DFT results

orthorhombic TiTaPtAl$_{3}$ (Amm2); PBEsol; average volume per atom 15.4 Å³ per atom
triclinic MnFeO$_{3}$ (P$\bar{1}$); r²SCAN+U; average volume per atom 10.2 Å³ per atom
monoclinic LiAsSe$_{2}$ (Pc); r²SCAN+rVV10; average volume per atom 21.8 Å³ per atom [lab value: LiAsSe2 (Cc): volume = 21.74 Å³/atom (100 K, diffraction)]
monoclinic Bi$_{2}$MnS$_{4}$ (C2/m); r2SCAN; average volume per atom 24.0 Å³ per atom